First-principles data

r²SCAN gives La3Au8Sn3 (C2/m) a mean Bader effective charge QB of La of 1.68 e, a mean Bader effective charge QB of Au of -0.76 e and a mean Bader effective charge QB of Sn of 0.35 e.

r²SCAN with HSE06 band edges predicts that V_B in chalcopyrite CuBSe2 (growth conditions most conducive to defect formation) has a formation energy at the VBM for charge state -3 of 3.55 eV.

r²SCAN+U predicts that La4CoO8 (Cmmm, No. 65) has a mean Bader effective charge QB of La of 2.12 e, a mean Bader effective charge QB of Co of 1.57 e and a mean Bader effective charge QB of O of -1.25 e.

r²SCAN with spin–orbit coupling gives laitakarite (Bi4Se3) (R-3m) (remark: The undoped crystal's own electrons and holes change the coefficient by 10 μV/K or more up to 10²⁰ per cm³ at 300 K, up to 10²⁰ at 600 K and up to 10²¹ at 900 K, and the second set's often at heavier doping and lower temperature too. Those values, of which some even have their sign reversed, hang on the overlap, and on giving electrons and holes the same relaxation time. r2SCAN can close a real gap. HSE06 gives these bands no gap) an intrinsic S at room temperature of -49 μV/K, an intrinsic S at 600 K of -75 μV/K and an intrinsic S at 900 K of -75 μV/K.

PET-OMat-S (machine-learned potential) predicts that SnGe2SiTe8 (P-4, No. 81) (remark: doubtful: it relaxed to a cell whose proportions differ from the given one's by over 8%) has a formation energy of -0.05 eV/atom.

r²SCAN-L predicts that rocksalt indium phosphide (Fm-3m, No. 225) has a V/N of 20.9 Å³ per atom. Experiment gives InP (F-43m) a volume of 25.41 Å³/atom (diffraction).

r²SCAN+rVV10 gives a two-dimensional structure of Si2Te (Cmcm, No. 63) (3 ML) an average nearest-neighbor distance of 2.417 angstrom, a geometric thickness (center to center of the outermost atoms) of 27.57 angstrom and an average spacing between neighboring layers of 10.17 angstrom.

r²SCAN+U predicts that Ba4CaMn2MoO12 (R3m, No. 160) (T = 300 K) has a lattice thermal conductivity κL in the a direction of 1.3 W/(m·K), a LTC along the b-axis of 1.3 W/(m·K) and a LTC along the c-axis of 1.3 W/(m·K).

r²SCAN gives Ba2Au5Ga3 (P-4m2, No. 115) a real dielectric function ε1(633 nm) of -11 and an optical dielectric constant (imaginary part, 633 nm) of 17.

r²SCAN predicts that Ba2Zn4GaAl3 (P-4m2, No. 115) has an interband imaginary permittivity ε″ at 0.5 eV of 35, an interband imaginary permittivity ε″ at 0.75 eV of 24, an interband imaginary permittivity ε″ at 1 eV of 22, an interband imaginary permittivity ε″ at 1.25 eV of 21, an interband imaginary permittivity ε″ at 1.5 eV of 19 and an interband imaginary permittivity ε″ at 2 eV of 18.

r²SCAN+U predicts that Ba3Mn2ZrO9 (P6_3/mmc, No. 194) has a G-modulus of 85.7 GPa, a Young's modulus E of 215 GPa, a Poisson's ratio of 0.25, a mass density of 6.27 g/cm^3, a modulus of hydrostatic compression of 144 GPa and a universal anisotropy index A^U of 0.07.

PET-OMat-S+D3(BJ) (machine-learned potential) gives a two-dimensional structure of WMoS4 (Cm, No. 8) (2 ML) a cleaving energy of 0.51 J m-2.